compound & space group & case & method & remark & result & measured \\
\hline
tetragonal ordered Cd$_{0.5}$Zn$_{0.5}$Cl$_{2}$ & I$\bar{4}$ & - & r2SCAN+D4 & - & magnetization M 0.00 μB/atom & - \\
L10 AgPd & - & - & rVV10 & - & V/N 16.8 Å³/atom & - \\
LiW2N4H3 & R3m & - & DD-r2SCANH with spin-orbit coupling & - & minimum direct energy gap less the fundamental gap with the dielectric-dependent hybrid DD-r²SCANH 0.23 eV & - \\
rutile IrO$_{2}$ & - & at 6 GPa & PBEsol & - & V/N 10.4 Å³/atom & IrO2 (P42/mnm) at ambient pressure: volume 10.68 Å³/atom (diffraction) \\
orthorhombic Na$_{2}$S$_{3}$ & Cmc2$_{1}$ & - & r2SCAN & doubtful & hole effective mass m$_{h}$* harmonically averaged over directions 1.582 m0 & - \\
monoclinic Cl$_{5}$Ge$_{2}$Na & C2 & - & rev-vdW-DF2 & - & magnetization M 0.00 μB/atom & - \\
tetragonal Cl$_{5}$NiTl$_{2}$ & P4/mmm & - & r2SCAN+U & - & calculated bandgap 0.47 eV & - \\
monoclinic ordered WS$_{0.5}$Se$_{1.5}$ & C2/m & sheet, thickness of 2 layers & optB88-vdW & - & cleavage energy 0.42 J m-2 & - \\